Calculated properties

ScSBr [Pmmn]
functional: r2SCAN with independent particles and HSE06's gap, at 589 nm
refractive-index anisotropy Δn at 589 nm (when below the direct energy gap): 0.218
sub-direct-gap refractive index n(589 nm): 2.35

Mo3Se2S4 [Amm2]
functional: r2SCAN+rVV10
theoretical Kane energy at the minimum direct band gap: 2.40 eV

Li2GeN2 [I4/mmm]
functional: DFT (PBEsol)
lowest zone-center optical phonon frequency (negative if imaginary): 167.2 cm⁻¹
direction-averaged optical dielectric constant: 4.368
direction-averaged n(0): 2.090
birefringence Δn (ne − no): 0.484

BaMoO2 [P4/mmm]
functional: r2SCAN+U
average volume per atom: 16.7 A^3/atom

PaPtGe [P6_3/mmc]
functional: DFT (r2SCAN)
average volume per atom: 20.4 A^3/atom

Li6Ga2Pb [P-3m1], spin-unpolarized
functional: DFT (r2SCAN)
bulk modulus B: 35 GPa

Li5MnN4 [P-42m]
functional: DFT (r2SCAN)
theoretical band gap Eg: 1.17 eV

LiBaMnO3 [C2/m]
functional: r2SCAN+U
mass per unit volume: 5.14 g/cm3

cobalt aluminide [P2_13], at the lattice parameters of PtAl
functional: DFT (PBEsol)
remark: doubtful
net magnetic moment μ: 0.36 μB/atom

TlTaO3 [R3m]
functional: r2SCAN+rVV10
enthalpy of formation: -2.44 eV/atom

RbCo2H6 [Fd-3m]
functional: DFT (r2SCAN)
net magnetic moment μ: 0.11 μB/atom

SrYCuCoO5 [P4mm]
functional: DFT (r2SCAN)
enthalpy of formation: -2.29 eV/atom

gallium nitride
functional: AM05
average volume per atom: 11.3 A^3/atom
measured: volume 11.52 Å³/atom (diffraction)

3C-silicon carbide, -3% strain applied along the [001] axis
functional: DFT (PBE)
directionally averaged hole effective mass (harmonic mean): 0.492 m₀
strain energy: 9.264 meV atom⁻¹
σ (uniaxial, tension positive): -9.209 GPa
measured: unstrained SiC (3C, F-43m): hole mass 0.45 m_e

chromium disulfide [I-42d]
functional: DFT-LDA
density of states N(E) averaged over approximately EF ± 0.2 eV: 0.711 states/eV per atom
spin polarisation of the electronic states near the Fermi level: 11.21 %
largest on-site spin moment: 1.610 μB

Cs2PbF6 [P-3m1]
functional: r2SCAN, of the electrons alone, at long wavelengths
index of refraction: 1.531
linear birefringence: 0.025

Gd2SnS2I4 [P-3m1]
functional: r2SCAN+rVV10, calibrated
¹¹⁹Sn Mössbauer isomer shift: 4.06 mm/s

InAlN2 [R-3m], +1% biaxial strain in the (0001) plane
functional: PET-OMat-S (machine-learned potential)
average volume per atom: 10.9 A^3/atom

BaAlGeH [P3m1], -0.8% strain applied along the [0001] axis
functional: DFT (PBEsol)
theoretical band gap Eg: 0.64 eV

B2NP [P-4m2]
functional: GFN1-xTB (tight binding)
transverse elastic wave velocity in the polycrystal: 7.823 km s⁻¹
θD^el: 1240 K

Tl2SrI4 [I4/mmm]
functional: r2SCAN+rVV10
net magnetic moment μ: 0.00 μB/atom

lanthanum bromide [P6_3/m], at the lattice parameters of LaCl3
functional: PET-OMAD-S (machine-learned potential)
bulk modulus B: 41 GPa

ZnCN2 [I-4m2]
functional: hybrid DFT (HSE06)
theoretical smallest direct band-gap energy Eg,dir: 4.92 eV
mass per unit volume: 3.29 g/cm3
decomposition energy (negative if stable): 5 meV atom⁻¹

antimony oxychloride [C2/m]
functional: the Bethe-Salpeter equation (on r2SCAN's bands)
lowest singlet exciton binding energy from the Bethe–Salpeter equation: 0.337 eV
first bright exciton energy above S1: 0.000 meV
energy of the first non-dark singlet exciton relative to the lowest singlet: 0.000 meV